Simulation summary

Q: What does r2SCAN+U give for CrO4Zr (space group I4_1/a, tetragonal)?
A: The theoretical density is 5.47 g cm⁻³ and the energy relative to the most stable decomposition products is 98 meV/atom.

Task: estimate the r2SCAN+rVV10 result for a-Si0.8B0.2O0.95N0.63 (remark: a learned potential made the glass).
Answer: harmonic phonon specific heat at 100 K 0.215 kJ/(kg K), harmonic phonon specific heat at 150 K 0.370 kJ/(kg K), harmonic phonon specific heat at 200 K 0.508 kJ/(kg K), harmonic phonon specific heat at 250 K 0.629 kJ/(kg K), harmonic phonon specific heat at 300 K 0.733 kJ/(kg K) and harmonic phonon specific heat at 400 K 0.893 kJ/(kg K)

Q: What does r2SCAN with HSE06 band edges give for an oxygen vacancy defect in Nb2O6Sn (space group C2/c, monoclinic) (8f site at (0.07, 0.08, 0.59)) (remark: further charges may be stable)?
A: The E_ZPL (hole capture, initial charge 0) is 1.70 eV, the d_FC (hole capture, initial charge state 0) is 0.52 eV, the mean phonon energy ħω for hole capture at q = 0 is 47 meV, the lower bound on the Huang–Rhys factor S for hole capture in charge state 0 is 11.0 and the PL peak position for radiative hole capture by the 0 charge state is 1.18 eV.

Task: estimate the DFT-HSE06 result for C2MgO6V (space group R-3, rhombohedral).
Answer: electronic dielectric constant 2.95, RI 1.72, n_max − n_min 0.206, sub-gap reflectivity R 0.070 and electronic part of the polarisability (α_el) 8.98 Å³ per formula unit

Task: estimate the r2SCAN+D4 result for Cs2Sb (space group Pnma).
Answer: theoretical band gap E_g 0.56 eV

Task: estimate the r2SCAN+rVV10 result for the tetragonal BiOBr (001)/orthorhombic ZnSb (100) interface.
Answer: work per unit area to separate the interface into two free surfaces 0.23 J/m2 and closest atomic contact across the interface 3.48 Å

Q: What does HSE06+SOC give for CuSbSr (space group P6_3/mmc, hexagonal)?
A: The relaxation-time-normalized electrical conductivity of the undoped crystal parallel to the a axis at 300 K is 0.048 ×10¹⁸ per Ω m s, the relaxation-time-normalized electrical conductivity of the undoped crystal parallel to the a axis at 600 K is 1.1 ×10¹⁸ per Ω m s, the relaxation-time-normalized electrical conductivity of the undoped crystal parallel to the a axis at 900 K is 3.7 ×10¹⁸ per Ω m s, the intrinsic c-axis conductivity per unit relaxation time (σ_c/τ) at T = 300 K is 0.012 ×10¹⁸ per Ω m s, the intrinsic c-axis conductivity per unit relaxation time (σ_c/τ) at T = 600 K is 0.27 ×10¹⁸ per Ω m s and the intrinsic c-axis conductivity per unit relaxation time (σ_c/τ) at T = 900 K is 0.96 ×10¹⁸ per Ω m s.

Q: What does G₀W₀@r2SCAN give for Sc2N (space group R-3m)?
A: The G0W0 electron lifetime at 2 eV is 2.6 fs, the single-shot GW inelastic MFP of excited electrons at 2 eV is 0.9 nm, the single-shot GW inelastic MFP of excited electrons at 5 eV is 0.2 nm, the G0W0 hole lifetime at 2 eV is 1.9 fs and the inelastic scattering length of holes at 2 eV in the G0W0 approximation is 0.66 nm.

Task: estimate the DFT-r2SCAN result for LaAg3F6 (space group P21/c).
Answer: electron effective mass 0.63 m_e

Q: What does r2SCAN+rVV10 give for Na3BiO(OH)4·2H2O (space group P-1, triclinic)?
A: The 24 component of the elastic stiffness tensor in Voigt notation is -0.5 GPa, the 25 component of the elastic stiffness tensor in Voigt notation is 0.2 GPa, the 26 component of the elastic stiffness tensor in Voigt notation is 4.4 GPa, the 34 component of the elastic stiffness tensor in Voigt notation is -2.4 GPa, the 35 component of the elastic stiffness tensor in Voigt notation is -3.0 GPa and the 36 component of the elastic stiffness tensor in Voigt notation is 2.6 GPa.

Q: What does DFT-r2SCAN give for InO4Ta (space group C2/m, monoclinic) (-0.75% uniaxial strain parallel to [010]) (remark: without LO-TO splitting)?
A: The ω_max(Γ) is 911 cm⁻¹.
As measured, unstrained InO4Ta (P2/c) has a highest zone-centre phonon of 829 cm⁻¹ (powder, Raman scattering).

Q: What does DFT-HSE06 give for the carbon-oxygen pair (C_Al–O_i) in sapphire (Al2O3)?
A: The complex binding energy (C_Al[1+] + O_i[1+] -> (C_Al-O_i)[2+], energy cost of separating the pair) is 1.39 eV, the complex binding energy (C_Al[1+] + O_i[0] -> (C_Al-O_i)[1+], energy cost of separating the pair) is 1.05 eV, the complex binding energy (C_Al[1+] + O_i[2−] -> (C_Al-O_i)[1−], energy cost of separating the pair) is 3.61 eV and the complex binding energy (C_Al[1−] + O_i[2−] -> (C_Al-O_i)[3−], energy cost of separating the pair) is 2.50 eV.

Q: What does DFT-r2SCAN give for Al4IrRhSr2 (space group Amm2, orthorhombic)?
A: The R(450 nm) is 38 %, the R(550 nm) is 49 %, the R(633 nm) is 59 % and the R(650 nm) is 61 %.

Q: What does r2SCAN+rVV10 with HSE06 band edges give for fluorine substituting for tellurium in CdCsErTe3 (space group Cmcm, orthorhombic) (8f site at (0, 0.38, 0.54)) (remark: further charges may be stable; 4f levels left out)?
A: The transition level ε(1+/1−) measured from the VBM is 1.25 eV and the transition level ε(1+/1−) measured down from the CBM is 0.95 eV.

Task: estimate the DFT-PBEsol result for Ge3SeTe2 (space group P3m1) (+2.4% biaxial strain in the (0001) plane, other dimensions held).
Answer: frequency of the lowest Γ-point optical mode (negative values denote imaginary frequencies) 49.47 cm⁻¹

Q: What does DFT-r2SCAN give for CuP2Y (space group Fmm2, orthorhombic)?
A: The principal component of the electric field gradient at the yttrium site is 2.61 ×10²¹ V/m², the yttrium electric field gradient (EFG) asymmetry parameter is 0.36, the principal component of the electric field gradient at the copper site is 0.66 ×10²¹ V/m², the copper electric field gradient (EFG) asymmetry parameter is 0.27, the Cu NQCC (absolute value) is 3.51 MHz and the frequency of the uppermost Cu NQR line is 1.78 MHz.

Task: estimate the r2SCAN+rVV10 result for Cl3La6OsPt2 (space group C2/m, monoclinic).
Answer: R(450 nm) 34 %, R(550 nm) 22 %, R(633 nm) 27 % and R(650 nm) 30 %

Task: estimate the DFT-r2SCAN result for Ca2MnO6Ta (space group P2_1/c, monoclinic).
Answer: largest atom-resolved magnetic moment 3.23 μ_B, saturation magnetization 0.00 T and FM stabilisation energy against the most favourable competing order -6.5 meV per magnetic atom

Q: What does DFT-r2SCAN give for FSeY (space group R-3m, rhombohedral)?
A: The n-type DOS effective mass is 1.4 m_e, the CB effective density of states at 300 K is 4.4e+19 cm⁻³, the energy separation between the two lowest conduction bands is 1.55 eV, the hole mass is 0.72 m_e, the hole density-of-states effective mass is 1.3 m_e and the N_V (300 K) is 3.6e+19 cm⁻³.

Task: estimate the DFT-r2SCAN result for InLi4Rh (space group P2_1/m, monoclinic).
Answer: real part of the dielectric function at 633 nm -9.4 and optical dielectric constant (imaginary part, 633 nm) 14

Q: What does DFT-r2SCAN give for Ac2CN2S2 (space group C2/m, monoclinic)?
A: The highest phonon frequency ω_max is 2079 cm⁻¹, the highest Γ-point LO phonon wavenumber is 2079 cm⁻¹, the centroid of the phonon DOS is 364 cm⁻¹, the Θ_D from the first moment of the phonon DOS is 698 K, the maximum phonon gap is 720 cm⁻¹ and the ZPVE is 67.6 meV/atom.

Q: What does r2SCAN+SOC give for hole transport in FSTb (space group P4/nmm, tetragonal)?
A: The S at carrier concentration 1e+18 cm⁻³ and T = 600 K is 618 uV/K, the S at carrier concentration 1e+19 cm⁻³ and T = 600 K is 421 uV/K, the S at carrier concentration 1e+20 cm⁻³ and T = 600 K is 236 uV/K and the S at carrier concentration 1e+21 cm⁻³ and T = 600 K is 109 uV/K.

Q: What does DFT-r2SCAN give for GaTiV2 (space group P4_2/mmc, tetragonal)?
A: The maximum sphere-projected spin moment is 1.47 μ_B.

Task: estimate the DFT-r2SCAN result for Cs2O12PaW3 (space group R-3m, rhombohedral).
Answer: DOS at the Fermi level 0.37 per eV per atom